Simulation summary

We ran DFT-LDA on tetragonal ZrAgCuAl [#99] and found that its calculated bandgap energy is 0.00 eV.
When a freestanding sheet of tin dioxide (parallel-stacked bilayer, O on top of O) is calculated with HSEsol, the calculated min. direct gap is 4.354 eV.
When B8 manganese(II) oxide (double counting: following, kelvin: 600) is calculated with PBEsol+DMFT at 600 K, paramagnetic, the paramagnetic DFT+DMFT gap is 3.2 eV, the largest persistent on-site moment along one axis in the paramagnetic DMFT solution is 4.8 μB and the maximum DMFT instantaneous local moment √⟨m_z²⟩ is 4.85 μB. When MnO (Fm-3m) is measured, the band gap is 3.6 eV (298 K).
When rhombohedral NaNCO [#160] (under 7.5 GPa) is calculated with PW91, the effective mass of electrons is 0.62 m0.
We ran PET-OMAD-S (machine-learned potential) on cubic Be₅Co [#216] (remark: without LO-TO splitting) and found that its highest phonon wavenumber at q = 0 (without LO–TO splitting) is 1004 cm^-1.
When RbSrBi [P4/nmm] is calculated with r2SCAN+rVV10, the volume is 46.9 Å3/atom.
We ran r2SCAN meta-GGA on monoclinic RhSbAs [#14] and found that its volume is 19.7 Å3/atom.
We ran r2SCAN meta-GGA on α-chromium tetrafluoride and found that its crystal density is 3.33 g/cm^3, its E_compound − E_competing phases is -8 meV atom⁻¹ and its cohesive energy of the solid is 4.10 eV per atom. In the lab, CrF4 (amorphous) shows a density of 2.89 g/cm³.
We ran PET-MAD-S 1.6+D3(BJ) (machine-learned potential) on a freestanding sheet of monoclinic HfZrS₂Se₂ [#10] (2-layer) and found that its cleavage energy Ecl is 0.36 J/m².
When In6Te2Se7 [Cm] is calculated with r2SCAN+rVV10, the volume is 29.1 Å3/atom.
We ran MACE-MPA-0 (machine-learned potential) on tetragonal WSiC₂ [#115] and found that its lowest zone-center optical phonon frequency (negative if imaginary) is 194.8 cm^-1.
When orthorhombic LiLaCdSb₂ [#36] is calculated with r2SCAN+rVV10, the ΔEf is -0.84 eV per atom.
When PbTiTeO6 [P312] is calculated with r2SCAN meta-GGA, the crystal density is 6.27 g/cm^3, the E_compound − E_competing phases is -23 meV atom⁻¹ and the cohesive energy of the solid is 4.91 eV per atom.
We ran r2SCAN+rVV10 on tetragonal LiPb₂Br₅ [#140] (remark: without LO-TO splitting) and found that its highest phonon wavenumber at q = 0 (without LO–TO splitting) is 368 cm^-1.
We ran perturbation theory for the dielectric response (r2SCAN) on monoclinic BiI₂Cl [#12] and found that its high-frequency dielectric constant ε∞ used in the polaron model is 5.89.
When ZrSn3O8 [R-3] is calculated with DFT (PBEsol), the calculated bandgap energy is 2.18 eV.
We ran PBE+D3(BJ) on a freestanding sheet of monoclinic HfSSe [#12] (3-layer) and found that its surface electron affinity (EA) is 5.19 eV.
When NbC [P-6m2] (on the lattice of NbN) is calculated with optB88-vdW, the lowest zone-center optical phonon frequency (negative if imaginary) is 515.3 cm^-1.
We ran SCAN on tetragonal BAl₂P₂As [#119] and found that its lowest zone-center optical phonon frequency (negative if imaginary) is 65.29 cm^-1.
We ran r2SCAN+rVV10 on tetragonal Cs₂NaHoI₆ [#87] and found that its crystal density is 4.61 g/cm^3 and its E_compound − E_competing phases is 2 meV atom⁻¹.
When rhombohedral Th₂CP [#166] is calculated with linear response in PBEsol, the electron-phonon coupling parameter λel-ph is 0.49.
We ran r2SCAN meta-GGA on Ca3EuO4 [P4/mmm] and found that its magnetic moment is 0.88 μ_B/atom.
We ran PBEsol, on the structure from r2SCAN, of the electrons alone, at long wavelengths on monoclinic CsPb₂S₂F [#8] and found that its n_PBEsol is 2.914 and its birefringence at the GGA-PBEsol level is 1.223.
We ran r2SCAN+rVV10 on hexagonal BeCN₂ [#194] and found that its volume is 8.1 Å3/atom.
When monoclinic zinc phosphorus triselenide [#12] is calculated with HSE06 hybrid DFT, the calculated Eg (direct) is 2.40 eV.
We ran PW91 on a (001) slab of karrooite (magnesium dititanate) (film thickness 15.0 Å) and found that its E_vac − E_VBM is 6.11 eV.
We ran r2SCAN meta-GGA on NiHgIn4 [Cmmm] and found that its solar absorptance of a flat surface is 31 %, its plasmonic figure of merit −ε′/ε″ at 633 nm is 0.53, its reflectivity R(λ = 633 nm) is 70 %, its visible light transmittance of a film 10 nm thick is 15 %, its reflectivity difference ΔR between polarisations at λ = 633 nm is 8 points and its imaginary part of the interband dielectric function averaged over 800–2500 nm is 55.9.
When Ca2Ti5O12 [P-1] is calculated with r2SCAN meta-GGA, the crystal density is 3.54 g/cm^3 and the cohesive energy of the solid is 6.60 eV per atom.
We ran r2SCAN meta-GGA on orthorhombic TlCuHfSe₃ [#63] and found that its crystal density is 7.91 g/cm^3, its E_compound − E_competing phases is -12 meV atom⁻¹ and its cohesive energy of the solid is 4.32 eV per atom.
We ran DFT-LDA on TlYS2 [R-3m] and found that its lowest zone-center optical phonon frequency (negative if imaginary) is 53.76 cm^-1.
When rhombohedral InGaN₂ [#160] is calculated with HSE06@PBE, the calculated bandgap energy is 1.21 eV. As measured, In0.5Ga0.5N (alloy, wurtzite, P63mc) has a band gap of 1.75 eV (film, 295 K, optical absorption).
We ran r2SCAN meta-GGA on tetragonal Ta₂Ni₃ [#123] and found that its crystal density is 13.29 g/cm^3, its E_compound − E_competing phases is 23 meV atom⁻¹, its cohesive energy of the solid is 6.26 eV per atom and its D(EF) is 0.44 per eV per atom.